Computed values

## WTiO$_{3}$(001) surface (space group C2/m), 13.3 Å thick film
PBEsol+DMFT results
electronic specific heat coefficient C$_{el}$/T: 14.920 mJ/(mol K²)

## Cu$_{3}$Ag$_{2}$Co (space group P$\bar{3}$m1)
PBEsol+DMFT results
electronic specific heat coefficient C$_{el}$/T: 55.050 mJ/(mol K²)

## InPd$_{2}$Zr(110) surface (space group P4/mmm), 4.8 Å thick film
PBEsol+DMFT results
electronic specific heat coefficient C$_{el}$/T: 7.532 mJ/(mol K²)

## ZnCoIr$_{2}$ (space group R3m)
PBEsol+DMFT results
electronic specific heat coefficient C$_{el}$/T: 30.988 mJ/(mol K²)

## CoTa$_{4}$Nb$_{5}$ (space group P4/mmm)
PBEsol+DMFT results
electronic specific heat coefficient C$_{el}$/T: 30.26 mJ/(mol K²)

## Nb2Fe (space group I4/mmm)
PBEsol+DMFT results
electronic specific heat coefficient C$_{el}$/T: 13.116 mJ/(mol K²)

## NiPtCo$_{4}$ (space group Pmm2)
PBEsol+DMFT results
electronic specific heat coefficient C$_{el}$/T: 91.68 mJ/(mol K²)

## Mo$_{2}$Si (space group I4/mcm)
PBEsol+DMFT results
electronic specific heat coefficient C$_{el}$/T: 6.030 mJ/(mol K²)

## Ni$_{2}$Pt (space group C2/m)
PBEsol+DMFT results
electronic specific heat coefficient C$_{el}$/T: 31.47 mJ/(mol K²)

## BiInNb$_{6}$ (space group Pm$\bar{3}$)
PBEsol+DMFT results
electronic specific heat coefficient C$_{el}$/T: 39.248 mJ/(mol K²)

## Al$_{2}$PtCo$_{3}$Ir$_{2}$ (space group Pmmm), (001)-plane biaxial strain: -1%
PBEsol+DMFT results
electronic specific heat coefficient C$_{el}$/T: 53.264 mJ/(mol K²)

## Fe4Ga3Ge (space group R3)
PBEsol+DMFT results
electronic specific heat coefficient C$_{el}$/T: 71.032 mJ/(mol K²)

## Co2Ag (space group I4/mcm)
PBEsol+DMFT results
electronic specific heat coefficient C$_{el}$/T: 147.30 mJ/(mol K²)

## NbYP$_{2}$ (space group R$\bar{3}$m)
PBEsol+DMFT results
electronic specific heat coefficient C$_{el}$/T: 4.204 mJ/(mol K²)

## V3N2 (space group R-3c), on the lattice of Nb3N2
PBEsol+DMFT results
electronic specific heat coefficient C$_{el}$/T: 17.865 mJ/(mol K²)

## Zn$_{3}$CoTi$_{4}$(110) surface (space group P4/mmm), 6.4 Å thick film
PBEsol+DMFT results
electronic specific heat coefficient C$_{el}$/T: 46.808 mJ/(mol K²)

## Sn$_{3}$VSe$_{8}$ (space group P$\bar{3}$m1), (0001) biaxial strain, ε$_{∥}$ = -2.25%, ε$_{⊥}$ = 0
PBEsol+DMFT results
electronic specific heat coefficient C$_{el}$/T: 39.92 mJ/(mol K²)

## Zn$_{2}$Ru$_{3}$Cr (space group P4/mmm)
PBEsol+DMFT results
electronic specific heat coefficient C$_{el}$/T: 25.314 mJ/(mol K²)

## FeCr$_{3}$(0001) surface (space group R$\bar{3}$m), 4.8 Å thick film
PBEsol+DMFT results
electronic specific heat coefficient C$_{el}$/T: 33.156 mJ/(mol K²)

## CoSe$_{2}$ (space group P$\bar{3}$m1)
PBEsol+DMFT results
electronic specific heat coefficient C$_{el}$/T: 4.761 mJ/(mol K²)
experiment: CoSe2 (pyrite, Pa-3): Sommerfeld coefficient 18 mJ/(mol K²) (single crystal)

## Cu$_{4}$Ni(110) surface (space group I4/m), 11.9 Å thick film
PBEsol+DMFT results
electronic specific heat coefficient C$_{el}$/T: 6.470 mJ/(mol K²)

## NbZrGeS$_{6}$ (space group P3m1)
PBEsol+DMFT results
electronic specific heat coefficient C$_{el}$/T: 7.227 mJ/(mol K²)

## Au$_{4}$Nb(110) surface (space group I4/m), 13.5 Å thick film
PBEsol+DMFT results
electronic specific heat coefficient C$_{el}$/T: 8.570 mJ/(mol K²)

## Ni$_{2}$ScLa (space group Amm2)
PBEsol+DMFT results
electronic specific heat coefficient C$_{el}$/T: 7.044 mJ/(mol K²)

## Al$_{4}$Co$_{2}$Fe (space group I4/mmm)
PBEsol+DMFT results
electronic specific heat coefficient C$_{el}$/T: 16.478 mJ/(mol K²)

## Nb$_{3}$S (space group Pm$\bar{3}$n)
PBEsol+DMFT results
electronic specific heat coefficient C$_{el}$/T: 5.676 mJ/(mol K²)

## Zn$_{3}$Ni$_{2}$Pd$_{2}$(001) surface (space group R$\bar{3}$m), 12.0 Å thick film
PBEsol+DMFT results
electronic specific heat coefficient C$_{el}$/T: 12.397 mJ/(mol K²)

## Al$_{4}$Ni$_{3}$Ti(100) surface (space group I4/mmm), 5.8 Å thick film
PBEsol+DMFT results
electronic specific heat coefficient C$_{el}$/T: 23.016 mJ/(mol K²)

## MnP-type NiSi
PBEsol+DMFT results
electronic specific heat coefficient C$_{el}$/T: 1.200 mJ/(mol K²)
experiment: Sommerfeld coefficient 1.73 mJ/(mol K²)

## GaMo$_{2}$C (space group P$\bar{6}$m2)
PBEsol+DMFT results
electronic specific heat coefficient C$_{el}$/T: 5.568 mJ/(mol K²)

## RhNb$_{3}$(110) surface (space group Fm$\bar{3}$m), 4.5 Å thick film
PBEsol+DMFT results
electronic specific heat coefficient C$_{el}$/T: 8.288 mJ/(mol K²)

## Ir8Pd (space group I4/mmm), (100) surface, 8.1 Å film
PBEsol+DMFT results
electronic specific heat coefficient C$_{el}$/T: 27.144 mJ/(mol K²)